Calculated properties

At the r2SCAN level, the (100) surface of PdSbSe [P213] (ending in SbSe over 2 Pd) shows a change in distance of the outermost Se atoms from the slab midplane on relaxation of -0.03 angstrom and a change in distance of the outermost Sb atoms from the slab midplane on relaxation of -0.01 angstrom.
At the r2SCAN+rVV10 level, La6InTe5 [C2/m] shows a La 5d contribution to N(EF) in states per eV per La atom of 0.69, a La 4f contribution to N(EF) in states per eV per La atom of 0.14, an In 5s contribution to N(EF) in states per eV per In atom of 0.003, an In 5p contribution to N(EF) in states per eV per In atom of 0.35, a Te 5s contribution to N(EF) in states per eV per Te atom of 0.004 and a Te 5p contribution to N(EF) in states per eV per Te atom of 0.065.
According to r2SCAN+rVV10, orthorhombic Co1 Fe1 Ni6 [Cmcm] has a density of states N(E) averaged over approximately EF ± 0.4 eV of 0.856 states/eV per atom, a DOS spin polarization near EF of -68.93 % and a largest on-site spin moment of 3.190 μ_B.
At the LDA level, orthorhombic calcium titanium trioxide [Imma] shows a calculated energy band gap of 2.17 eV. When CaTiO3 (Pnma) is measured, the band gap is 3.2 eV (powder, 295 K, UV-vis absorption).
At the r2SCAN level, monoclinic Cu2 Ga2 S3 Se1 [C2] shows an electron density-of-states effective mass of 0.16 m_e, an effective density of states for electrons at T = 300 K of 1.6e+18 cm^-3, a splitting between the lowest and second-lowest conduction bands of 1.14 eV, a valence-band hole effective mass of 0.75 m_e, a DOS effective mass m*_DOS (holes) of 0.87 m_e and a NV (300 K) of 2e+19 cm^-3.
According to SCAN0, platinum incorporated on the gallium sublattice (PtGa) in wolframite-type gallium orthotantalate (substitution level 1/4) has a calculated energy gap between occupied and unoccupied states of 2.376 eV, a total spin moment per cell of 1 μ_B and a largest on-site spin moment of 0.639 μ_B.
According to r2SCAN, a (010)-oriented surface of orthorhombic Al10 Ge2 O19 [Cmc21] (AlO2 termination above Al) has a γ_surf of 1.66 J m⁻².
According to r2SCAN+rVV10, orthorhombic Ba1 Gd2 Te4 [Pnma] has an electron effective mass along b of 0.25 m_e, a c-axis electron effective mass of 0.71 m_e and an effective mass of electrons along the crystallographic a axis of 1.3 m_e.
According to r2SCAN, rhombohedral B2 Dy3 Er3 Pb2 [R-3m] has an atomic volume of 24.9 A^3/atom.
At the r2SCAN level, HgW4O12 [Im-3m] shows a largest atomic magnetic moment of 0.08 μ_B, a μ_0M_s of 0.01 T and a Fermi-level spin polarization magnitude of 3 %.
According to r2SCAN with spin–orbit coupling, Fe2Pt [Immm] has an orbital moment per Pt atom (M ∥ a) of 0.100 μ_B.
According to PBEsol with spin–orbit coupling, tetragonal Ag1 La1 Sb2 [P4/nmm] has a transition temperature Tc calculated with μ* set to 0.10 of 0.00 K and a transition temperature Tc calculated with μ* set to 0.16 of 0.00 K.
According to a hydrogen-like model (on r2SCAN+rVV10's band mass), Cl on Se's site in Bi4Te3Se3 [R3m] (remark: a hydrogen-like estimate) has a deepest defect level from the nearest band edge (HSE06) of 0.00 eV and a Cl donor level below the conduction band minimum (HSE06) of 0.00 eV.
According to r2SCAN, tetragonal Ir5 Mn1 Ti4 [P4/mmm] has a bulk resistivity times mean free path along the axis where the product is largest of 45.9 ×10⁻¹⁶ Ω m² and a current spin polarization of 8 %.
At the r2SCAN level, YCuGe2 [P21/m] shows a nearest-neighbour Cu–Ge distance of 2.44 angstrom, a nearest-neighbour Ge–Ge distance of 2.50 angstrom and a nearest-neighbour Y–Ge distance of 2.93 angstrom.
At the a dielectric-dependent hybrid with spin–orbit coupling level, the AgNbO3/CaSnO3 interface, pseudomorphic on AgNbO3(001) shows a VBM of AgNbO3 relative to CaSnO3 of 1.55 eV, a calculated bandgap of AgNbO3 of 2.26 eV and a calculated bandgap of CaSnO3 of 5.10 eV.